| compound | symmetry | system | measured | functional | result |
|---|---|---|---|---|---|
| CsMnSb | P4/nmm | - | - | PBE | ΔEf -0.20 eV per atom |
| KCaLaWO6 | F-43m, cubic | - | - | r2SCAN | theoretical density 5.91 g/cm³; energy relative to competing phases 131 meV per atom; energy of cohesion 6.02 eV per atom |
| Mo-Al compound Mo3Al | Pm-3m, cubic | at the lattice parameters of Mo3Ni | - | PBE | electronic DOS in a window of about ±0.2 eV centered on the Fermi energy 0.760 states/eV per atom; average vF 4.585 10⁵ m/s |
| Ta-Ru-Cu compound Ta2RuCu | I4/mmm, tetragonal | - | - | PBEsol | resistivity ρ at 300 K 27.5 micro-ohm cm |
| rutile-type CaBr2(001) | - | film 8.8 angstroms in thickness | - | PBE | CBM depth below vacuum 2.40 eV |
| zinc-blende SnC | - | - | - | MACE-MPA-0+D3(BJ) (machine-learned potential) | bulk modulus 161 GPa |
| B1 PbS | - | - | a = 5.936 Å (cubic, 299 K), density 7.6 g/cm³ (rock salt, 300 K) | PBEsol | lattice parameter along the a axis 5.898 Å; theoretical density 7.747 g/cm³; mean nearest-neighbor separation 2.949 Å |
| CdTe:Na (N_Na = 10^20.7 cm⁻³, T_growth = 1000 °C, anion share = 1) | - | - | - | VASP (PBEsol with hybrid band edges) | log₁₀ of the free-hole density nh in cm⁻³ 17.48; log₁₀(compensating charge density/cm⁻³) 19.94 |
| titanium tantalum niobium carbide (TiTaNb2C4) | I-4m2, tetragonal | - | - | r2SCAN | cell volume per atom 11.0 Å3/atom |
| Ba2CuTaO6 | Fm-3m | - | - | PBE | ΔEf -2.32 eV per atom |
| tantalum molybdenum selenide (TaMoSe4) | Pm, monoclinic | - | - | r2SCAN+rVV10 | ΔEf -0.83 eV per atom |
| 2H-WSeS | P6_3mc, hexagonal | - | WSeS (P3m1): optical gap 1.84 eV (film, 1 layer, photoluminescence band centre) | HSE06 | calculated band-gap energy 1.56 eV |
| BaPbP | P4/nmm | - | - | r2SCAN | ΔEf -0.85 eV per atom |
| wurtzite ZnS | - | ε_biax = +1% in the (0001) plane | unstrained ZnS (P63mc): hole mass 0.49 m_e (in the basal plane, top) | revPBE+D3(BJ) | hole conductivity effective mass (directional harmonic mean) 0.440 m₀; E_strain 1.773 meV per atom; ⟨σ∥⟩ (tension positive) 1.514 GPa |
| lutetium gold germanide (LuAuGe) | P6_3mc, hexagonal | +4.5% equibiaxial strain in (0001), other strain components zero | - | PBEsol | ρ × λ parallel to the c axis 120.7 10⁻¹⁶ Ω m²; E_strain 63.03 meV per atom; ⟨σ∥⟩ (tension positive) 10.15 GPa |
| cubic ReO3 | - | -2.25% axial strain along [110] at fixed cross-section | - | PBEsol | frequency of the lowest Γ-point optical mode (negative values denote imaginary frequencies) 362.4 cm^-1 |
| strontium magnesium tin oxide (SrMgSn2O6) | R3, rhombohedral | - | - | a calculation of effective masses (r2SCAN on HSE06's structure, without spin-orbit coupling) | hole effective mass in the lightest direction 3.70 m₀; largest principal effective mass of holes 9.06 m₀; energy separation between the highest and second-highest valence bands at the VBM k-point 0.30 eV; minimum energy separation to the next conduction band for states near the CBM 3.58 eV; minimum splitting between the top two valence bands near the VBM 0.06 eV |
| half-Heusler TiCoAs | F-43m, cubic | - | - | WC | electron effective mass 2.75 m₀ |
| KIO3 | R3c, rhombohedral | - | KIO3 (P1): density 3.89 g/cm³ (298 K) | r2SCAN | theoretical density 4.00 g/cm³; energy relative to competing phases -93 meV per atom; energy of cohesion 3.12 eV per atom |
| As4Te5I2 | R-3m, rhombohedral | - | - | r2SCAN+D4 | ΔEf -0.05 eV per atom |
| calcium cadmium phosphide (Ca2CdP2) | Cmc2_1, orthorhombic | - | optical gap 1.98 eV (at an unstated temperature, by optical measurements) | PBE | calculated direct band gap 1.30 eV |
| lithium cobalt vanadium oxide (LiCoVO4) | Imma, orthorhombic | - | - | r2SCAN+U | largest local moment 2.59 μ_B; magnetisation μ0M 0.00 T; ferromagnetic stabilization energy relative to the lowest competing magnetic order -4 meV per magnetic atom |
| manganese oxide (Mn3O4) | Cmmm, orthorhombic | - | - | r2SCAN+U | calculated direct band gap 1.18 eV |
| yttrium scandium aluminum nitride (YScAl2N4) | R-3m, rhombohedral | - | - | PET-OMAD-S (machine-learned potential) | G_VRH 125.2 GPa; E_VRH 311.7 GPa; C11 390.9 GPa; C12 134.0 GPa; C13 81.41 GPa; C33 459.0 GPa |